Computed values

Mn6SiGeC2 (No. 121), +3% biaxial strain in the (001) plane | r2SCAN meta-GGA | density of states within about 0.2 eV of the Fermi level: 0.460 states/eV per atom | spin polarisation near the Fermi level: -6.08 % | largest spin moment on one atom: 3.199 μB | energy relative to the unstrained cell: 24.25 meV/atom | mean in-plane stress, positive in tension: 10.18 GPa
Cu3(PO4)2 (copper phosphate) (No. 14) | HSE06 hybrid DFT | sizes of the largest moments within atomic spheres (Cu): 0.79 μB [measured: Cu3(PO4)2 (P-1): ordered moment 0.68 μB (for Cu)]
beta-silver iodide (No. 186) | HSE06 hybrid DFT | calculated least direct gap: 2.54 eV [measured: band gap 2.8 eV (wurtzite, 300 K)]
MgIn4GaO8 (No. 160) | r2SCAN meta-GGA | formation energy: -1.91 eV per atom
AgBiCl4 (10-1) surface (No. 15) | r2SCAN meta-GGA | surface energy: 0.12 J/m²
AgGa6Sn (Amm2) | DFT (PBEsol) (remark: doubtful: the cells may differ in a second way, such as a distortion that only some of them made, so their differences needn't come from the stated change) | energy relative to the P4/mmm order: 2.475 meV/atom
Pt2Ni5 (100) surface (No. 12), 11.9 Å film | DFT (PBEsol) | net magnetic moment: 0.62 μB per atom
1T-titanium ditelluride, -3% biaxial strain in the (11-20) plane | r2SCAN+D3(BJ) | density of states within about 0.2 eV of the Fermi level: 0.414 states/eV per atom | mean Fermi velocity: 4.305 10⁵ m/s | energy relative to the unstrained cell: 11.85 meV/atom | mean in-plane stress, positive in tension: -2.557 GPa
ScZrN (P-6m2) | r2SCAN meta-GGA | resistivity at 300 K (a): 36 μΩ cm | resistivity at 300 K (c): 160 μΩ cm
In5As4P (No. 5) | r2SCAN+rVV10 | net magnetic moment: 0.00 μB per atom
Mg2CoBr6 (No. 162) | r2SCAN+U+rVV10 | mean spins with what they induce (Co): 3 μB
Y2MoO3(SeO3)3 (P-1), interstitial H | r2SCAN with HSE06 band edges | emission width at 300 K (hole capture at charge 0): 0.62 eV